Computed values

Task: estimate the r²SCAN+rVV10 result for the P4₂/nmc ZrO₂ (001)/Pca2₁ HfO₂ (100) interface.
Answer: work of separation 3.49 J/m², shortest distance across 2.13 Å and interface dipole -0.103 eV

Q: What does DFT (r2SCAN) give for β-FeB?
A: The bulk modulus is 228 GPa.
In experiments on FeB (Pnma), the bulk modulus is 248 GPa (powder, X-ray diffraction in a diamond anvil cell to 24 GPa).

Q: What does hybrid DFT (HSE06) give for K₂CdCr₂O₈·2H₂O (space group No. 2)?
A: The calculated band gap is 4.14 eV.

Q: What does DFT (r2SCAN) give for CsAuN₁₂ (space group No. 15)?
A: The energy above hull is 561 meV/atom, the cohesive energy is 3.91 eV/atom, the density is 3.43 g/cm³ and the formation energy with spin-orbit coupling is 0.481 eV/atom.